Calculated properties

r²SCAN run on MgPd2P (space group No. 62) finished: number of electrons in occupied 4d states per Pd atom = 9.3, palladium 4d band centre (filled states only, Fermi level at zero) = -3.62 eV, number of electrons in occupied 3p states per P atom = 3.9, phosphorus 3p band centre (filled states only, Fermi level at zero) = -4.82 eV
r²SCAN with HSE06 band edges run on rhombohedral BiAlO3 (space group No. 161), Bi vacancy, in the growth that favours it most finished: formation energy with the Fermi level at midgap = 1.35 eV
BLYP+D3 run on ordered CdS0.5Te0.5 (space group No. 31), (100) facet, 6.5 Å film finished: surface EA = 3.51 eV
r²SCAN run on Y3RhAg2 (space group P-3m1) finished: enthalpy of formation = -0.50 eV/atom
HSE run on KAgF4 (space group No. 63) finished: magnetization M = 0.00 μB per atom
r²SCAN+rVV10 with HSE06 band edges run on 1L BiOBr/NiAl(110) (remark: this method failed a lab check: a barrier's change between two contacts, against spectra) finished: n-type SBH = -0.126 eV, p-type SBH = 3.24 eV
r²SCAN run on Sr6PdAu3 (space group No. 11) finished: enthalpy of formation = -0.60 eV/atom
HSE06+SOC run on junction between Al0.0625Ga0.9375As0.1875Sb0.8125 and GaSb, strained to GaSb (001) finished: conduction band offset (GaSb relative to Al0.0625Ga0.9375As0.1875Sb0.8125) = 0.203 eV, valence band offset (Al0.0625Ga0.9375As0.1875Sb0.8125 relative to GaSb) = -0.068 eV, theoretical bandgap of Al0.0625Ga0.9375As0.1875Sb0.8125 = 0.454 eV, theoretical bandgap of GaSb = 0.589 eV
r²SCAN run on InCrFBrCl (space group No. 47), 3 + 3 superlattice finished: magnetization M = 0.80 μB per atom
HSE run on YCd4O(BO3)3 (space group No. 8), (010) facet, O-terminated, with B beneath, from the bulk band edges finished: surface EA = 5.57 eV
r²SCAN run on Ti2CoIr2PdAl2 (space group No. 115) finished: principal EFG component Vzz at the Ti site = -0.32 ×10²¹ V/m², EFG asymmetry (Ti) = 0.23, magnitude of the Ti quadrupole coupling constant = 1.93 MHz, max. NQR freq. (Ti) = 0.412 MHz, principal EFG component Vzz at the Co site = 0.31 ×10²¹ V/m², EFG asymmetry (Co) = 0.00
r²SCAN run on La2ZrCo9 (space group No. 166) finished: theoretical density = 8.38 g/cc
rev-vdW-DF2 run on TiAu2Zn (space group No. 225) finished: electronic DOS in a window of about ±0.2 eV centered on the Fermi energy = 0.547 states/eV per atom, average Fermi velocity = 4.823 10⁵ m/s
r²SCAN+rVV10 run on Sb0.5Bi1.5Se3 (space group No. 62), disordered solid solution finished: E_mix = 0.6 meV atom⁻¹, regular-solution interaction parameter = 0.008 eV per shared site, theoretical density = 7.17 g/cc, deviation from Vegard's law, (V − V_Vegard)/V_Vegard = 0.2 %
r²SCAN+rVV10 shifted to the HSE06 gap run on C11H15N5O3S (space group P21) finished: zero-frequency electronic refractive index = 1.78, ε_inf = 3.15, refractive index at 589 nm = 1.82, double refraction at long wavelengths = 0.332, Δn at 589 nm = 0.392, Abbe number = 21
LDA run on W2CrSe4Te2 (space group P3m1) finished: theoretical E_gap = 0.66 eV
r²SCAN+rVV10 with HSE06 band edges run on VO(PO4) (space group No. 85), Li in an interstitial position finished: emission bandwidth at room temperature for hole capture by a center of charge 0 = 0.48 eV
HSE run on Ti2AlN (space group P63/mmc), +3.38% shear strain between [0001] and [11-20] finished: electronic DOS in a window of about ±0.2 eV centered on the Fermi energy = 0.357 states/eV per atom, energy difference ΔE with respect to the unstrained lattice = 6.353 meV atom⁻¹, shear stress σs = 4.690 GPa
r²SCAN run on GaNbF6 (space group No. 149) finished: NLO coefficient d_powder = 1.37 pm/V, d_max for E(2ω) ∥ E(ω) = 1.98 pm/V, Miller coefficient = 0.376 pm/V
r²SCAN+rVV10 run on C7H4O6Ru (space group No. 14) finished: principal EFG component Vzz at the Ru site = -9.39 ×10²¹ V/m², EFG asymmetry (Ru) = 0.85, magnitude of the Ru quadrupole coupling constant = 104 MHz, max. NQR freq. (Ru) = 28.3 MHz
r²SCAN with HSE06 band edges run on ordered Mg0.75Hg0.25O (space group No. 65), N atom occupying an O lattice site, site 4h at 0.22 0 0.5, in equilibrium with the phases into which the crystal would decompose finished: defect formation energy of the -1 charge state for EF at the valence band edge = 6.20 eV
r²SCAN+U run on AlCrSnO6 (space group P42nm), at 600 K finished: intragranular κ_lat along the a axis (grain size 100 nm) = 4.0 W m-1 K-1, b-axis lattice thermal conductivity of a single 100 nm grain = 4.0 W m-1 K-1, c-axis κph within one 100 nm crystallite = 3.8 W m-1 K-1
HSE run on EuTe (space group Pm-3m) finished: theoretical E_gap = 0.00 eV [lab value: EuTe (Fm-3m): optical gap = 2.0 eV (300 K, absorption edge, Eu 4f to 5d)]
r²SCAN+rVV10 run on a-Al2O3–BaO–HfO2 (52.7 mol% Al2O3, 26 mol% BaO, 21.4 mol% HfO2) (remark: a learned potential made the glass) finished: average Z*(Al) = 2.66 e, average Z*(Ba) = 2.66 e, average Z*(Hf) = 4.32 e, average Z*(O) = -1.95 e
MACE-MPA-0+D3(BJ) (machine-learned potential) run on BeCuGaS3 (space group No. 9) finished: lowest optical phonon frequency at Γ (imaginary shown as negative) = 74.06 cm^-1
Boltzmann equation in r²SCAN+D4 run on 2H-WSe2 (space group P63/mmc) finished: Wigner coherence term as a fraction of the total lattice thermal conductivity at room temperature (r2SCAN, Boltzmann transport) = 0.09 %, mean phonon thermal conductivity κph at room temperature calculated using r2SCAN with van der Waals corrections = 38.8 W m-1 K-1, average relative linewidth ⟨Γ/ω⟩ at room temperature from the r2SCAN phonon Boltzmann equation = 0.22 %, smallest principal value of the lattice thermal conductivity tensor at room temperature from the Boltzmann transport equation with r²SCAN = 2.24 W m-1 K-1, lattice thermal conductivity anisotropy ratio κ_max/κ_min at room temperature (BTE, r2SCAN) = 25.54 [lab value: thermal conductivity = 2.45 W/(m K) (along c, 295 K, time-domain thermoreflectance)]
r²SCAN+U+rVV10 run on CrIrBr6 (space group C2) finished: average Bader volume of Cr = 10.1 Å³, average Bader volume of Ir = 16.2 Å³, average Bader volume of Br = 30.7 Å³
r²SCAN run on Y3RuGe2 (space group No. 62) finished: enthalpy of formation = -0.81 eV/atom
r²SCAN run on BaNiIrGa (space group R3m) finished: ħω_p (intraband, unscreened) = 2.49 eV, minimum unscreened ħω_p over polarizations = 1.09 eV, energy of the lowest-lying plasmon = 10.74 eV, LSPR quality factor −ε′/ε″ (λ = 633 nm) = 0.21, solar absorptivity of the opaque material = 44 %, fraction of daylight transmitted by a 10-nm-thick film = 34 %
r²SCAN run on Sc2GeTe (space group No. 166) finished: ħω_p (intraband, unscreened) = 2.17 eV, minimum unscreened ħω_p over polarizations = 2.09 eV, energy of the lowest-lying plasmon = 16.34 eV, solar absorptivity of the opaque material = 56 %, fraction of daylight transmitted by a 10-nm-thick film = 35 %, width of the hyperbolic region = 0.00 eV
r²SCAN+rVV10 run on C10H6Br2O2S3 (space group P-1) finished: conduction-band effective mass at 23° from [11−1] = 2.4 m_0, conduction-band effective mass at 9° from [1−10] = 5.4 m_0, conduction-band effective mass at 25° from [111] = 19 m_0
HSE run on RbZnScBr6 (space group No. 149) finished: enthalpy of formation = -1.67 eV/atom